First-principles data

Formula; Symmetry; System; Method; Remark; Result; observed
barium manganese cadmium arsenide (Ba₂MnCd₃As₄); P2₁/m; -; r²SCAN+rVV10; -; mean atomic volume 27 Å³/atom; -
BePO2F3; Ima2; -; r²SCAN; -; magnetic moment 0.0 Bohr magnetons per atom; -
InTe-II; -; -; r²SCAN; -; "λep 0.801; electron mean free path at 300 K 5.200 nm"; electron–phonon coupling constant 0.78 (polycrystal, by McMillan's formula, McMillan equation from Tc and calorimetric Debye temperature)
ordered Hf₀.₅Zr₀.₅Se₂; C2/m; 2D sheet, 2-layer-thick film; LDA; -; cleavage energy 0.3 J m⁻²; -
LiEuH3; Pm-3m; U: 6.1; r²SCAN+U; -; "volume (r²SCAN+U) 10.60 Å³/atom; J1 (r2SCAN+U, FM positive) 2.41 meV; effective exchange parameter Σj J0j from r2SCAN+U 16.1 meV; Weiss constant θ from r²SCAN with a Hubbard U correction 80 K"; volume 10.87 Å³/atom (diffraction)
cesium scandium bromide (Cs₃Sc₂Br₉); P6₃/mmc; -; r²SCAN+rVV10; -; magnetic moment 0.0 Bohr magnetons per atom; -
PbBaN₂C₂S₂Cl₂; Pm; -; HSE06@PBE; -; theoretical minimum direct band gap 3.987 eV; -
thallium lutetium oxide (Tl₃LuO₄); P3m1; -; HSE06+D3; -; theoretical bandgap 1.4 eV; -
KTi3Cl6; P-31m; -; r²SCANh; -; "theoretical direct band gap 0.70 eV; theoretical density 2.54 g/cm³"; -
BaHfB₂O₆; R-3c; -; r²SCAN, of the electrons alone, at long wavelengths; -; "n 1.787; birefringence magnitude 0.129"; -
cesium lithium calcium sulfide (CsLiCaS₂); I-4m2; -; r²SCAN; -; total (electronic + ionic) dielectric constant 12; -
tantalum tungsten nitride (Ta₂WN₃); P-6; -; PBEsol; -; "lowest q = 0 optical phonon frequency ν_opt (minus sign if imaginary) 138.2 1/cm; phonon-limited basal-plane resistivity at 300 K 33.19 uOhm cm; ρph(300 K) along c 45.55 uOhm cm; λep 0.675; electron mean free path at 300 K 4.081 nm"; -
Ir₂Te₂ICl; Pmm2; -; r²SCAN+rVV10; -; "theoretical density 8.52 g/cm³; decomposition energy ΔEd (compound minus competing phases) 52 meV/atom; cohesive energy per atom 4.16 eV per atom; Fermi-level density of states 0.09 per eV per atom"; -
brownmillerite-type GaMnSr₂O₅; -; -; r²SCAN; -; "theoretical density 5.27 g/cm³; cohesive energy per atom 5.27 eV per atom"; -
LiH₂PO₄; Pc; -; r²SCAN+D4; -; theoretical bandgap 6.3 eV; -
Sc2Rh6C; Fm-3m; -; r²SCAN; -; "theoretical density 9.56 g/cm³; decomposition energy ΔEd (compound minus competing phases) -101 meV/atom; cohesive energy per atom 6.06 eV per atom; Fermi-level density of states 0.56 per eV per atom"; -
manganese iron selenide (Mn₃Fe₂Se₆); P31m; -; r²SCAN; -; mean atomic volume 25 Å³/atom; -
cesium gallium selenide (Cs₂Ga₁₈Se₁₉); P-6; -; r²SCAN+rVV10; -; mean atomic volume 31 Å³/atom; -
Sr2H2(BH4)Br; R3m; -; r²SCAN; -; theoretical bandgap 3.6 eV; -
L1₂-ordered AgPt₃; -; +1.5% biaxial (110) strain at constant perpendicular cell length; PBEsol; -; theoretical bandgap 0.0 eV; -
Si2O3(SO4); C2; -; PBE; -; magnetic moment 0.0 Bohr magnetons per atom; -
CrZrCN (11-20); P3m1; film thickness 9.1 Å; LDA; -; "electronic DOS in a window of about ±0.2 eV centered on the Fermi energy 0.747 states/eV per atom; largest local spin magnetic moment μ_spin 0.000 μB"; -
wurtzite BP; -; -; GFN1-xTB (tight binding); -; lowest q = 0 optical phonon frequency ν_opt (minus sign if imaginary) 191.6 1/cm; -
HfPt intermetallic; Pnma; -; r²SCAN; -; "shear modulus μ 58 GPa; elastic modulus 158 GPa"; -
TaMo₂ intermetallic; I4/mmm; -; PBEsol; without LO-TO splitting; highest optical phonon frequency at Γ 276 1/cm; -
P4S16; P-1; -; r²SCAN+D4; -; theoretical density 2.01 g/cm³; -
TlAcTe2; R3m; element: Tl; r²SCAN+rVV10, harmonic; -; "lowest ω_opt(Γ) (r2SCAN+vdW, negative if imaginary) 39 1/cm; highest Γ-point phonon frequency without LO-TO splitting (r2SCAN) 113 1/cm; r2SCAN minimum phonon frequency ω_min over cell-doubling modes (< 0 if imaginary) 22 1/cm; wavenumber of the largest imaginary mode at the r²SCAN level (written as negative, 0 if absent) 0 1/cm; highest phonon frequency calculated with r2SCAN 139 1/cm; avg. phonon freq. (DFT, r2SCAN) 71 1/cm"; -
ordered InP₀.₅Sb₀.₅; R-3m; -; r²SCAN; -; formation enthalpy -0.1 eV per atom; -
CsCo2TaSe6; Cm; -; r²SCAN; -; "theoretical density 5.41 g/cm³; decomposition energy ΔEd (compound minus competing phases) 25 meV/atom; cohesive energy per atom 4.06 eV per atom"; -
ordered Hf₀.₂Ti₀.₈N; I4/m; -; GFN1-xTB (tight binding); -; "Hill shear modulus 108.0 GPa; VRH-averaged elastic modulus E 278.9 GPa; elastic constant C11 375.1 GPa; elastic constant C12 148.7 GPa; elastic constant C13 140.2 GPa; elastic constant C33 390.6 GPa"; Hf0.2Ti0.8N (alloy, Fm-3m): Young's modulus 447 GPa (film, Berkovich nanoindentation)
thallium zinc fluoride (Tl₂ZnF₄); C2/m; -; r²SCAN; -; magnetic moment 0.0 Bohr magnetons per atom; -
Ti2TaVMo2; Pmma; 2 + 2 superlattice; PBEsol; -; electronic DOS in a window of about ±0.4 eV centered on the Fermi energy 0.883 states/eV per atom; -